First-principles data

barium lanthanum tungsten oxide (BaLa2WO7) (P2_1/c), T = 600 K | DFT-r2SCAN | grain-interior phonon thermal conductivity parallel to a at 100 nm grain size 1.3 W/m·K | lattice thermal conductivity κL of an individual 100 nm crystallite along the b axis 1.4 W/m·K | c-axis lattice thermal conductivity of a single 100 nm grain 1.4 W/m·K
intermetallic TiRh (P2/m) | DFT-HSE06 | volume 14.6 Å^3/atom [experiment: TiRh (P4/mmm): volume 14.60 Å³/atom (diffraction)]
SbAsSe3 (P21/m), (113) surface, ending in Se over SbAsSe, Se and Se, from the bulk band edges | r2SCAN+rVV10 | surface electron affinity (EA) 4.87 eV
potassium beryllium tin chloride (KBeSnCl5) (C2/c) | r2SCAN+rVV10 | dNN(Be–Cl) 2.03 Å | dNN(Sn–Cl) 2.69 Å | dNN(K–Cl) 2.98 Å
intermetallic Ti4Ir5Zn (P4/mmm) | DFT-r2SCAN | λ at the reflectance dip 540 nm | minimum reflectance of the dip 52 %
niobium sulfide (NbS4) (C2/c) | r2SCAN+rVV10 | bulk modulus divided by modulus of rigidity 2.09 | speed of longitudinal sound waves 3.41 km s⁻¹ | transverse acoustic velocity 1.84 km s⁻¹ | mean sound velocity vm 2.06 km s⁻¹ | θD 217 K | minimum lattice thermal conductivity κ_min 0.50 W/m·K
intermetallic Ni3Pd5 (P4/mmm) | DFT-r2SCAN | magnetization M 0.55 μB/atom
C12H8Br2GeN2 (C2/c) | r2SCAN+rVV10 | absolute value of the nuclear quadrupole coupling constant of germanium 58.5 MHz | highest pure quadrupole resonance frequency of germanium 9.59 MHz | EFG Vzz (Br) 17.8 ×10²¹ V/m² | Br-site field-gradient asymmetry parameter 0.33 | absolute value of the nuclear quadrupole coupling constant of bromine 133 MHz | highest pure quadrupole resonance frequency of bromine 67.6 MHz
magnesium mercury selenide (MgHg3Se4) (I-42m) | HSE06+SOC | σ/τ at zero doping and T = 600 K 0.0050 ×10¹⁸ per Ω m s | σ/τ at zero doping and T = 900 K 0.083 ×10¹⁸ per Ω m s
FeOTe (Pmma) | r2SCAN+rVV10 | size of the spin moment per iron atom with spin-orbit interaction included 3.41 μB
intermetallic CrPt8Zn2 (C2/m) | DFT-r2SCAN | magnetization M 0.00 μB/atom
KNaSmNbO5 (P4/nmm) | DFT-HSE06 (remark: 4f levels left out) | calculated smallest valence-to-conduction band separation at the same k-point 4.96 eV
titanium carbide (Ti3C) (P6_3/mmc) | DFT-r2SCAN (remark: the magnetic order is undecided) | maximum local magnetic moment 0.35 μB | min(E_non-FM) − EFM -1 meV per magnetic atom
rubidium cadmium neptunium sulfide (Rb2CdNp3S8) (Cm) | DFT-HSE06 | calculated band gap 2.34 eV
La3As2Te (Immm) | r2SCAN+rVV10 | Drude plasma energy ħΩ_p 3.52 eV | Fermi-surface rms average of vF 6.70 ×10⁵ m/s | ρλ 26.9 ×10⁻¹⁶ Ω m² | minimum plasma frequency 3.37 eV | maximum plasma frequency 3.64 eV | ρλ product along the best axis 25.7 ×10⁻¹⁶ Ω m²
intermetallic Ti3Zn2Ga (Cmmm) | DFT-r2SCAN | maximum local magnetic moment 0.82 μB | saturation magnetisation μ_0M_s 0.00 T | spin polarization ratio at the Fermi energy (absolute value) 0.00 % | min(E_non-FM) − EFM -9 meV per magnetic atom
manganese arsenide (MnAs2) (Pnnm) | DFT-r2SCAN | shear modulus μ 48.3 GPa | elastic modulus (E) 118 GPa | negative ratio of transverse to axial strain 0.22 | density 6.13 g cm⁻³ | hydrostatic bulk modulus 66.6 GPa | universal anisotropy 1.3
Hf2ZrTe3H6 (Cm) | DFT-r2SCAN | incompressibility 93 GPa
amorphous Zr57Si26Hf17 oxide | r2SCAN+rVV10 (remark: a learned potential made the glass) | electronic dielectric constant 4.06 | static relative permittivity 17.7
indium aluminum oxide (InAlO3) (Pnma), compare: mixture | RPBE against the same mixture relaxed again | energy above the competing-phase mixture (RPBE) 76 meV per atom
MgCdZn5O7 (R3m) | DFT-HSE06 | a-axis lattice constant 3.267 Å | c 56.66 Å
Li2CdSiO4 (Pnma) | DFT-r2SCAN | vibrational free energy at 50 K 81 meV per atom | vibrational free energy at 100 K 80 meV per atom | vibrational free energy at 200 K 72 meV per atom | vibrational free energy at 298 K 58 meV per atom | vibrational free energy at 600 K -17 meV per atom | vibrational free energy at 1000 K -170 meV per atom
intermetallic LaCu9Al4 (I4/mcm) | DFT-r2SCAN | density of states at the Fermi level 0.44 per eV per atom
strontium lead chromium chloride (SrPb2CrCl8) (P2/m) | r2SCAN+U+rVV10 shifted to the HSE06 gap | long-wavelength index of refraction 1.84 | ion-clamped dielectric constant 3.38 | n(589 nm) 1.88 | double refraction at long wavelengths 0.040 | Δn at 589 nm 0.041 | Vd 30
calcium zinc rhodium oxide (Ca2ZnRhO6) (P2_1/c) | DFT-r2SCAN | density of states effective mass for electrons 3.9 m₀ | conduction band effective density of states Nc at 300 K 2e+20 cm⁻³ | ΔE to next CB (same spin) 0.03 eV | effective mass (holes) 4.4 m₀ | hole DOS effective mass 5.4 m₀ | effective density of states in the valence band at 300 K 3.1e+20 cm⁻³
iron cobalt sulfide (FeCo2S4) (I4_1/amd), neutral cobalt monovacancy, 28 atoms per supercell, pure elements as reference | AM05 (remark: doubtful: it includes the strain energy of another functional's geometry) | defect formation enthalpy ΔHf 1.83 eV
Cu2V2O7 (copper divanadate) (C2/m) | DFT-r2SCAN | magnetization M 0.00 μB/atom
intermetallic TiNi2Zn (P4/mmm) | DFT-PBEsol | volume 12.3 Å^3/atom
MgCdS2 (P-4m2), electrons | HSE06+SOC | Seebeck coefficient at 300 K and a carrier concentration of 1e+18 cm⁻³ -306 μV/K | Seebeck coefficient at 300 K and a carrier concentration of 1e+19 cm⁻³ -130 μV/K | Seebeck coefficient at 300 K and a carrier concentration of 1e+20 cm⁻³ -34 μV/K
SrAg4P2 (R-3m) | DFT-r2SCAN | fraction of incident sunlight absorbed by an opaque specimen 59 % | visible light transmittance of a 10 nm film 25 % | hyperbolic bandwidth 0.00 eV | absorptive part ε2 of the interband dielectric function averaged from 800 to 2500 nm 4.8
thallium cobalt manganese sulfide (TlCoMnS3) (P2_1/m) | DFT-r2SCAN | energy above the hull (EAH) 56 meV per atom | E_coh 3.79 eV/atom | density 5.14 g cm⁻³ | ΔHf (incl. SOC) -0.616 eV/atom
LaCrSbO6 (Cc), T = 300 K | r2SCAN+U | lattice thermal conductivity 4.5 W/m·K | lattice thermal conductivity κ_pure of isotopically pure material 4.5 W/m·K | phonon thermal conductivity for a grain size of 100 nm 3.3 W/m·K | phononic thermal diffusivity 1.9 mm²/s | constant-volume heat capacity 2.33 MJ/(m³ K) | heat-capacity-weighted anharmonic linewidth (% of frequency) 1.8